As measured, Ni0.5Pt0.5 (alloy, Fm-3m) has an ordered moment of 0.28 μB (for Ni, magnetic diffuse neutron scattering) and a saturation moment per atom of 0.22 μB (average moment per atom). DFT-r2SCAN gives intermetallic NiPt (P63/mmc) a maximum local magnetic moment of 0.95 Bohr magnetons, a magnetic polarization J of 0.50 T, an absolute spin polarisation at the Fermi level of 78 % and a min(E_non-FM) − E_FM of 23 meV per magnetic atom.
DFT-r2SCAN predicts that the palladium selenide PdSe (P42/m) has an orbital-resolved DOS at E_F for Pd 4d (eV⁻¹ per Pd atom) of 0.037 and an orbital-resolved DOS at E_F for Se 4p (eV⁻¹ per Se atom) of 0.055.
DFT-r2SCAN gives intermetallic Hf2Pd9Pt (P4/mmm) a ρλ product along the least favorable axis of 49.2 ×10⁻¹⁶ Ω m².
r2SCAN+rVV10 gives InSbSe2 (R-3m) (at 300 K) (remark: metallic, and in good metals electrons carry most of the heat; the lattice part leaves out scattering by electrons, so may be too high) an intragranular κ_lat along the a axis (grain size 100 nm) of 1.2 W m-1 K-1, a lattice thermal conductivity along the b axis within a single 100 nm grain of 1.2 W m-1 K-1 and a c-axis κ_ph within one 100 nm crystallite of 0.84 W m-1 K-1.
r2SCAN+U+rVV10 predicts that Cs4FeSbCl12 (P4/mmm) has a principal component of the electric field gradient at the antimony site of -0.67 ×10²¹ V/m², an antimony electric field gradient (EFG) asymmetry parameter of 0.00, a modulus of the antimony nuclear quadrupole coupling e²Qq/h of 8.84 MHz and a position of the highest-frequency peak in the antimony NQR spectrum of 2.65 MHz.
DFT-r2SCAN predicts that Rh2CuGa (P4/mmm) has a C11 of 342 GPa, a C12 of 118 GPa, a C13 of 185 GPa, a C33 of 277 GPa, a C44 of 119 GPa and a C66 of 33.5 GPa.
DFT-PBEsol predicts that the hafnium zirconium carbide HfZr3C (Pm-3m) has a minimum optical phonon frequency ω_min at the Γ point (imaginary modes negative) of 134.1 cm⁻¹.
DFT-r2SCAN gives the calcium scandium iridium oxide Ca2ScIrO6 (P21/c) a principal component of the electric field gradient at the calcium site of -2.16 ×10²¹ V/m², a calcium electric field gradient (EFG) asymmetry parameter of 0.04, a modulus of the calcium nuclear quadrupole coupling e²Qq/h of 2.13 MHz, a position of the highest-frequency peak in the calcium NQR spectrum of 0.457 MHz, a principal component of the electric field gradient at the scandium site of -0.72 ×10²¹ V/m² and a scandium electric field gradient (EFG) asymmetry parameter of 0.83.
DFT-r2SCAN gives ordered NiGa0.25Al0.75 (P4/mmm) a mean Ni Bader volume of 16.2 Å³, a mean Ga Bader volume of 11.9 Å³ and a mean Al Bader volume of 5.8 Å³.
r2SCAN+U gives CoGeF6 (R-3) a C11 of 69.8 GPa, a C12 of -7.4 GPa, a C13 of 32.7 GPa, a C33 of 103 GPa, a C44 of 55.0 GPa and a C14 of -24.5 GPa.
PBEsol+U gives the calcium lanthanum rhodium oxide CaLa2RhO6 (P21/c) a centre of the most intense infrared absorption band of 521 cm⁻¹, an infrared intensity I_IR of the strongest IR-active phonon of 1365 km/mol, a total IR intensity of 9134 km/mol and a highest polar LO phonon frequency of 638 cm⁻¹.
DFT-PBEsol gives ordered TaZrGe0.5Si0.5 (P4mm) (remark: without LO-TO splitting) a highest optical phonon frequency at Γ of 380 cm⁻¹.
optB88-vdW predicts that Bi substituting for Sn in SnGe11 (Cm) (1 in 4) (remark: doubtful: it includes the strain energy of another functional's geometry) has a substitution energy E_sub of 0.74 eV.
As measured, ErVO4 (I41/amd) has a C11 of 256.6 GPa (Brillouin scattering), a C12 of 53 GPa (Brillouin scattering) and a C13 of 79 GPa (Brillouin scattering). r2SCANh gives zircon ErVO4 a G_iso of 59.0 GPa, an isotropic modulus of elasticity E of 157 GPa, a polycrystalline Poisson's ratio ν of 0.330, a single-crystal elastic constant C11 of 280 GPa, a single-crystal elastic constant C12 of 55.3 GPa and a single-crystal elastic constant C13 of 95.3 GPa.
r2SCAN+rVV10 gives amorphous Si62B26Ge12 oxide (remark: a learned potential made the glass) a density of 2.413 g cm⁻³, a tensile modulus of 56.084 GPa, a mean cation coordination number of 3.742, a mean bond length ⟨d⟩ of 1.584 Å and an energy of formation ΔE_f of -2.697 eV atom⁻¹.
r2SCAN with HSE06 band edges gives a fluorine dopant on an oxygen site in tetragonal BaO2 (I4/mmm) (in equilibrium with the phases into which the crystal would decompose) (remark: further charges may be stable) a charge-state 0 formation energy (E_F at the VB maximum) of 1.55 eV and a charge-state -1 formation energy (E_F at the VB maximum) of 2.98 eV.